DFT results

1T-hafnium ditelluride [P$\bar{3}$m1, no. 164] | HSEsol | formation energy: -1.00 eV per atom
monoclinic Sc$_8$P$_3$S$_4$ [C2/m, no. 12] | DFT (r2SCAN) | interband ε2 (3 eV): 6.8 | interband ε2 (5 eV): 6.6
monoclinic TeSe$_5$ [C2, no. 5], P-on-Se substitution, Wyckoff 2b, (x, y, z) = (0, 0.95, 0.5) | DD-RSH-CAM | transition level above valence band (+1/-1): 0.55 eV | transition level below conduction band (+1/-1): 0.80 eV
tetragonal Ir$_2$PdAl$_3$ [P4/mmm, no. 123] | PET-OMat-S (machine-learned potential) (remark: without LO-TO splitting) | highest zone-center phonon frequency: 399 cm⁻¹
chalcopyrite ZnGeAs2 [I-42d] | HSE06 + SOC | undoped Seebeck coefficient (a, 600 K): -555 μV/K | undoped Seebeck coefficient (a, 900 K): -352 μV/K | undoped Seebeck coefficient (c, 600 K): -543 μV/K | undoped Seebeck coefficient (c, 900 K): -342 μV/K
trigonal SrLa$_2$As$_3$ [P$\bar{3}$m1, no. 164] | r2SCAN+rVV10 | states at the Fermi level: 0.84 per eV per atom
La2W2O9 [P-1] | DFT (PBEsol) | lattice constant a: 6.986 Å | lattice constant b: 7.243 Å | lattice constant c: 7.306 Å | density: 7.581 g/cm³ | mean distance to the nearest neighbour: 1.940 Å [measured: a = 7.249, b = 7.288, c = 7.043 Å (neutron powder diffraction, on the paper's own axes)]
rhombohedral Zn$_2$V$_3$MnO$_8$ [R$\bar{3}$m, no. 166], +1.5% (0001) biaxial strain | DFT (PBEsol) | lattice constant a: 5.909 Å | lattice constant c: 14.69 Å | density: 5.231 g/cm³ | mean distance to the nearest neighbour: 1.982 Å | shortest distance from V to its first shell of neighbours: 2.002 Å | longest distance from V to its first shell of neighbours: 2.025 Å
monoclinic ZnHg$_3$Ge$_2$Te$_8$ [C2, no. 5] | PET-OMAD-S (machine-learned potential) | bulk modulus: 32 GPa
zinc-blende InSb [F-43m], Nb substituting for In, 1 in 16 | DFT (r2SCAN) | net spin moment of the cell: 2 μB | largest spin moment on one atom: 1.444 μB
tetragonal Ga$_2$SiTe [I$\bar{4}$2d, no. 122] | DFT (r2SCAN) | density: 4.75 g/cm³ | energy above competing phases: 25 meV/atom | cohesive energy: 3.35 eV/atom
Mg3Ga2O4 [P1] | DFT (r2SCAN) | density: 3.42 g/cm³ | energy above competing phases: 443 meV/atom | cohesive energy: 4.40 eV/atom
monoclinic MgMnO(PO$_4$) [Cc, no. 9], 600 K | r2SCAN+U | frequency below which heat is carried in 100 nm grains (50%): 94 cm-1 | frequency below which heat is carried in 100 nm grains (90%): 459 cm-1
orthorhombic lanthanum lutetium oxide [Pnma, no. 62], Lu self-interstitial | r2SCAN with HSE06 band edges | transition level above valence band (0/-1): 5.11 eV | transition level below conduction band (0/-1): 1.25 eV
monoclinic RhTi$_2$S$_4$ [C2/m, no. 12] | DFT (r2SCAN) | permittivity at 633 nm (ε1): 0.10 | permittivity at 633 nm (ε2): 13
monoclinic C$_6$H$_6$N$_2$O$_2$S [P2$_1$/c, no. 14] | hybrid DFT (HSE06) | theoretical least direct gap: 4.15 eV | theoretical band gap with spin-orbit coupling: 4.14 eV
tetragonal TeSe [I4/m, no. 87] | r2SCAN+rVV10 | density: 5.80 g/cm³
monoclinic Sc$_2$Co$_2$Si$_2$C [C2/m, no. 12] | DFT (r2SCAN) | permittivity at 633 nm (ε1): 4.1 | permittivity at 633 nm (ε2): 15
trigonal LiInMo$_3$O$_8$ [P3m1, no. 156] | r2SCAN+U | formation energy: -1.99 eV per atom
Sr2Au2In [C2/c] | DFT (r2SCAN) | elastic constant (C44): 18.7 GPa | elastic constant (C55): 22.6 GPa | elastic constant (C66): 16.8 GPa | elastic constant (C15): -7.0 GPa | elastic constant (C25): -0.1 GPa | elastic constant (C35): -1.4 GPa
β-Al1.25Ga0.75O3/β-Ga2O3 on β-Ga2O3(010) | a dielectric-dependent hybrid + SOC (remark: this method failed a lab check: barrier for holes) | hole barrier from the first layer into the second: -0.0565 eV
tetragonal Ba$_2$IrO$_4$ [I4/mmm, no. 139], with the lattice vectors of Sr$_2$IrO$_4$ | hybrid DFT (HSE06) | theoretical band gap: 0.00 eV [measured: Ba2IrO4 (I4/mmm): band gap = 0.11 eV (film, 295 K, optical absorption edge)]
a-As$_{10}$Se$_{60}$Te$_{30}$ | r2SCAN+rVV10 (remark: a learned potential made the glass) | mean Born charge (As): 1.87 e | mean Born charge (Se): -0.83 e | mean Born charge (Te): 1.04 e
MgO [Fm-3m], interstitial Fe | r2SCAN with HSE06 band edges (remark: further charges may be stable) | transition level above valence band (+3/+2): 1.36 eV | transition level below conduction band (+3/+2): 5.18 eV | transition level above valence band (+2/+1): 3.47 eV | transition level below conduction band (+2/+1): 3.07 eV | transition level above valence band (+1/0): 5.32 eV | transition level below conduction band (+1/0): 1.23 eV